Computed values

When Ga3Sc5 (P6_3/mcm) is calculated with revPBE+D3, the energy of formation is -0.57 eV/atom. In the lab, it shows a formation enthalpy of -475.2 kJ/mol, or -0.6156 eV/atom (powder, 298 K, direct synthesis calorimetry).
When C2NO3Y6 (C2/m) is calculated with GGA-PBEsol, the volume is 14.5 Å³/atom.
When Eu3US6 (R-3) is calculated with r2SCAN+rVV10, the states at Fermi level with spin-orbit coupling is 1.50 per eV per atom.
We ran r2SCAN+rVV10 on C5H16CdCl2O9P2 (P-1) and found that its energy above hull is 158 meV/atom, its cohesive energy is 4.10 eV/atom and its density is 2.17 g/cm³.
We ran HSE on ClF2HPb (P2_1/m) and found that its calculated band gap is 5.21 eV.
When Ca2GaNbO6 (I4/m) is calculated with GGA-PBEsol, the lowest optical phonon at the zone centre (negative if imaginary) is -125.8 cm⁻¹, the mean electronic relative permittivity is 4.819, the long-wavelength refractive index (mean over directions) is 2.195 and the birefringence (extraordinary less ordinary index) is 0.028.
We ran r²SCAN on MoNbSi (Pnma) and found that its volume is 15.5 Å³/atom.
We ran r2SCAN+rVV10 on AuCa2Si (R3m) and found that its elastic constant (C11) is 90.1 GPa, its elastic constant (C12) is 20.7 GPa, its elastic constant (C13) is 22.4 GPa, its elastic constant (C33) is 27.3 GPa, its elastic constant (C44) is 7.8 GPa and its elastic constant (C14) is 2.5 GPa.